When Ti5TaB9 [Cmcm, No. 63] is calculated with r2SCAN, the volume is 9 Å³/atom.
When SnGe2SeTe2 [P-3m1, No. 164] ((11-20) in-plane biaxial strain of +1%) is calculated with PET-MAD-S 1.6 (machine-learned potential), the volume is 27 Å³/atom.
When La2NiIr [P21/m] is calculated with r2SCAN, the volume is 23 Å³/atom.
We ran r2SCAN on CsMg(NH)(NH2) [Pnma] and found that its volume is 14 Å³/atom.
When Ga2TaBiO8 [Cmmm] (at 6 GPa) is calculated with PBEsol, the volume is 11 Å³/atom.
When Sr7Ga16CrTe16Se16 [P2, No. 3] is calculated with HSEsol, the volume is 29 Å³/atom.
When Ca2AgCuF8 [P-1, No. 2] is calculated with r2SCAN, the volume is 13 Å³/atom.
When Ca4Ir2Rh2AlGa [C2] is calculated with HSE06, the volume is 20 Å³/atom.
We ran r2SCAN on Th2TiWN6 [Fm-3m] and found that its volume is 12 Å³/atom.
When La4Rh3 (I-43d) is measured, the volume is 25.70 Å³/atom (diffraction). When La4Rh3 [I-43d, No. 220] is calculated with r2SCAN, the volume is 26 Å³/atom.
Experimentally, Be3N2 (Ia-3) has a volume of 6.75 Å³/atom (diffraction). When Be3N2 [P2_13, No. 198] is calculated with r²SCAN+rVV10, the volume is 7 Å³/atom.
We ran r²SCAN+rVV10 on PdSe2Br6 [P-1, No. 2] and found that its volume is 30 Å³/atom.